DFT results

r2SCAN+U run on BiMnO4 [P2/c] finished: heat of formation = -1.45 eV per atom
HSE run on Y2VAsO8 [I-4m2], (1 0 0) slab, t_film = 7.1 Å finished: surface ionisation energy = 8.52 eV
r²SCAN run on thortveitite-type Mn2As2O7, AFM, alternating (001) planes finished: maximum local spin moment = 4.556 μB, energy referenced to the solution from a ferromagnetic initial guess = -7.14 meV per Mn atom
r²SCAN run on NbMnNi [Imma] finished: net magnetic moment μ = 0.00 μB per atom
r²SCAN run on Y2CSe [R3m] finished: electron effective mass = 0.34 m_0
r2SCAN+U+rVV10 run on KMn2InBr6 [C2/c] finished: heat of formation = -1.23 eV per atom
r²SCAN run on GdGa2 [P6/mmm] finished: heat of formation = -0.74 eV per atom; vs experimental value: formation enthalpy = -218.4 kJ/mol (high-temperature direct synthesis calorimetry)
GGA-PBEsol run on CdAlGaSe3Te [P1], (100) biaxial strain, ε = -1.5% finished: wavenumber of the lowest-lying optical phonon at the Brillouin zone centre (negative if imaginary) = 56.54 cm⁻¹, one-third of the trace of the high-frequency dielectric tensor = 7.733, direction-averaged n(0) = 2.781
r2SCAN+rVV10 run on CSO3ClF3 [P2_1/c] finished: mean atomic volume = 14.4 Å^3/atom
r2SCAN with HSE06 band edges run on Pt3Zn/ZnO(10-10) metal-semiconductor junction (remark: this method failed its lab check) finished: electron Schottky barrier = 0.38 eV, hole Schottky barrier = 2.11 eV
r²SCAN run on BaTl2 [P63/mmc] finished: average net Bader charge per Ba atom = 1.21 e, average net Bader charge per Tl atom = -0.61 e
HSE run on WMo2Te2Se2S2 [P3m1] finished: theoretical min. direct gap = 0.44 eV, theoretical band gap with SOC = 0.12 eV, theoretical lowest direct bandgap including spin-orbit interaction = 0.26 eV